- AgBi$_{4}$Y$_{2}$ (P-4m2): r2SCAN+rVV10 unscreened Drude plasma frequency ħω_p 4.96 eV, minimum unscreened plasma energy over polarizations 2.90 eV, first (lowest) plasmon energy 13.23 eV, solar absorptance α$_{s}$ (opaque) 40 %, light transmittance τ$_{v}$ of a 10 nm layer 29 %, bandwidth of hyperbolic dispersion 0.00 eV
- BiGaOSc$_{4}$ (Cmcm): r²SCAN ω$_{p}$ 2.14 eV, r.m.s. Fermi speed 2.45 ×10⁵ m/s, ρ·λ 27.9 ×10⁻¹⁶ Ω m², minimum plasma frequency 1.97 eV, plasma frequency along the direction where it is highest 2.32 eV, electrical resistivity times electron mean free path (ρ·λ) for transport along the best axis 23.9 ×10⁻¹⁶ Ω m²
- BaCu$_{2}$Pt$_{3}$ (P6/mmm): PBEsol+SOC room-temperature resistivity 32 μΩ·cm
- wurtz-stannite Ag$_{2}$S$_{4}$SiZn, S vacancy (VS), site 2a at 0 0.39 0.85, in the growth that favours it most: r2SCAN with HSE06 band edges formation energy at the VBM for charge state +2 0.86 eV, formation energy at the VBM for charge state +1 1.88 eV, formation energy at the VBM for charge state 0 1.68 eV, formation energy at the VBM for charge state -1 3.82 eV, formation energy at the VBM for charge state -2 6.11 eV
- SiSe2 (P21/c), electrons: r2SCAN+SOC thermoelectric power at 600 K and a carrier density of 1e+18 cm⁻³ -671 μV K⁻¹, thermoelectric power at 600 K and a carrier density of 1e+19 cm⁻³ -473 μV K⁻¹, thermoelectric power at 600 K and a carrier density of 1e+20 cm⁻³ -276 μV K⁻¹, thermoelectric power at 600 K and a carrier density of 1e+21 cm⁻³ -94 μV K⁻¹
- C$_{4}$NbZr$_{3}$ (R-3m): r²SCAN Nb–C nearest-neighbor distance 2.28 angstrom, Zr–C nearest-neighbor distance 2.33 angstrom
- Mo2SeS3 (P3m1): r2SCAN+rVV10 specific heat (300 K) 0.351 J g⁻¹ K⁻¹
- NaGaO2 (R-3m), +2% biaxial strain in the (0001) plane: GGA-PBEsol atomic volume 11 Å3/atom; vs lab value: unstrained NaGaO2 (Pna21): volume 13.12 Å³/atom (diffraction)
- Pt(311)/GaN(10-10) interface with Te on the N site, 2.02×10¹⁴ per cm²: r²SCAN (remark: the reference site may not be converged; a lone dopant may differ; an idealized interface; this method failed its lab check on Si and Ge) segregation energy E$_{seg}$ from the GaN interior -5.25 eV
- Ir2P on 4H-SiC(000-1): r²SCAN interface energy 1.19 J/m2
- Ho$_{3}$Rb$_{3}$Te$_{8}$Th (R-3m): r2SCAN+rVV10 basal-plane hole effective mass 0.45 m0, hole mass parallel to the c-axis 6.8 m0
- Ag3Bi3TiS8 (R-3m): r2SCAN+SOC (remark: The undoped crystal's own electrons and holes change the coefficient by 10 μV/K or more up to 10¹⁸ per cm³ at 600 K and up to 10¹⁹ at 900 K, and the second set's often at heavier doping and lower temperature too. Those values hang on the gap, and on giving electrons and holes the same relaxation time. r2SCAN usually makes a gap too narrow. HSE06 gives these bands a gap of 0.89 eV) intrinsic electrical conductivity divided by the relaxation time at 300 K 0.00025 ×10¹⁸ per Ω m s, intrinsic electrical conductivity divided by the relaxation time at 600 K 0.14 ×10¹⁸ per Ω m s, intrinsic electrical conductivity divided by the relaxation time at 900 K 1.3 ×10¹⁸ per Ω m s
- B$_{2}$Ni$_{5}$ (C2/c), (42-1) slab, no spin: GGA-PBEsol vacuum work function 5.0 eV
- GaPd$_{2}$SbSr (P4/nmm): r²SCAN Sr-site V$_{zz}$ -0.74 ×10²¹ V/m², asymmetry parameter η of the Sr EFG tensor 0.00, Sr quadrupolar coupling constant C$_{Q}$ (absolute value) 5.48 MHz, highest ν$_{NQR}$(Sr) 0.913 MHz, Ga-site V$_{zz}$ 4.72 ×10²¹ V/m², asymmetry parameter η of the Ga EFG tensor 0.00
- GeHfPt (Pnma): r²SCAN lattice parameter along the a axis 6.636 angstrom, unit cell dimension b 3.962 angstrom, c-axis lattice parameter 7.663 angstrom, volumetric mass density 14.71 g/cm3, mean distance to the closest neighbouring atom 2.590 angstrom, shortest Hf nearest-neighbour distance 2.754 angstrom; vs lab value: a = 6.604, b = 3.952, c = 7.63 Å (X-ray diffraction, on the paper's own axes)
- CO$_{2}$ (P4$_{2}$/mnm), (001) slab: r²SCAN surface energy 0.1 J/m2
- Cu$_{2}$MgSc$_{2}$ (P4/mbm): r²SCAN real part ε$_{1}$ of the complex permittivity for 633 nm light -6.0, imaginary part of the dielectric constant at a wavelength of 633 nm 15
- FeGa$_{5}$Sc (P4/mmm): r²SCAN largest sphere-integrated spin magnetisation 1.98 μB
- CrMoSi$_{4}$ (P4/mmm): r²SCAN Mo-site V$_{zz}$ -4.50 ×10²¹ V/m², asymmetry parameter η of the Mo EFG tensor 0.00, Mo quadrupolar coupling constant C$_{Q}$ (absolute value) 2.39 MHz, highest ν$_{NQR}$(Mo) 0.718 MHz, Cr-site V$_{zz}$ -5.94 ×10²¹ V/m², asymmetry parameter η of the Cr EFG tensor 0.00
- CrGaO$_{6}$Tl$_{2}$ (C2/m): r²SCAN Fermi-level DOS including spin-orbit effects 0.02 per eV per atom
- Pa(SO4)2F (P-3m1): r²SCAN average atomic basin volume of protactinium from Bader analysis 15.1 Å³, average atomic basin volume of sulfur from Bader analysis 3.3 Å³, average atomic basin volume of oxygen from Bader analysis 13.9 Å³, average atomic basin volume of fluorine from Bader analysis 12.6 Å³
- monolayer SnSe on NbS2: r2SCAN+rVV10 W$_{ad}$ (unrelaxed) 0.486 J/m2, height of the monolayer above the substrate surface 2.961 angstrom, contact work function 6.270 eV, vacuum-level shift ΔE$_{vac}$ upon sheet adsorption -1.357 eV
- BiGa$_{2}$O$_{8}$Sb (Cmmm): r²SCAN conduction-band density-of-states effective mass 0.18 m0, conduction-band effective DOS at 300 K 1.9e+18 per cm³, energy difference between the first and second conduction bands 3.83 eV, hole mass 1.6 m0, hole DOS effective mass 1.5 m0, effective valence band density of states (300 K) 4.7e+19 per cm³
- BiF$_{8}$Sb (P2$_{1}$/m): r2SCAN+rVV10 calculated E$_{g}$^dir (with SOC) 4.14 eV
- L12 Ir$_{3}$Ta (Pm-3m), (311) slab, 4.7 Å film: MACE-MPA-0 (machine-learned potential) surface energy 3.0 J/m2
- GeHg$_{3}$Se$_{4}$ (C2): LDA atomic volume 24 Å3/atom
- NaO$_{6}$Si$_{2}$Y (C2/c): r²SCAN Si–O nearest-neighbor distance 1.59 angstrom, Y–O nearest-neighbor distance 2.23 angstrom, Na–O nearest-neighbor distance 2.39 angstrom
- LaCeGeCl2 (No. 156): r2SCAN+rVV10 basal-plane hole effective mass 50 m0
- zincblende AsGa, interstitial vanadium diffusion, 2+ charge state, unpaired electrons: 3: RPA+ on HSE06's orbitals migration energy barrier for 3D percolation 1.47 eV
- Ta4MoFe (P4/mmm), double counting: fixed, kelvin: 600: r2SCAN+DMFT at 600 K with a fixed double counting, paramagnetic DMFT gap in the paramagnetic phase 0.0 eV, ratio of the DMFT effective mass to the band mass 1.29, maximum persistent local moment μ$_{loc}$ (one Cartesian component, paramagnetic DMFT) 0.39 μB
- As$_{4}$BrRb$_{3}$Zn$_{4}$ (P4/mmm), (104) slab: GGA-PBEsol surface energy 0.4 J/m2
- O$_{9}$P$_{2}$Sr$_{2}$Ti (Cc), substitutional Li on the Sr site (LiSr), site 4a at 0 0.38 0.5, in the growth that favours it most: r2SCAN with HSE06 band edges (remark: further charges may be stable) defect formation enthalpy with the Fermi energy at midgap 1.14 eV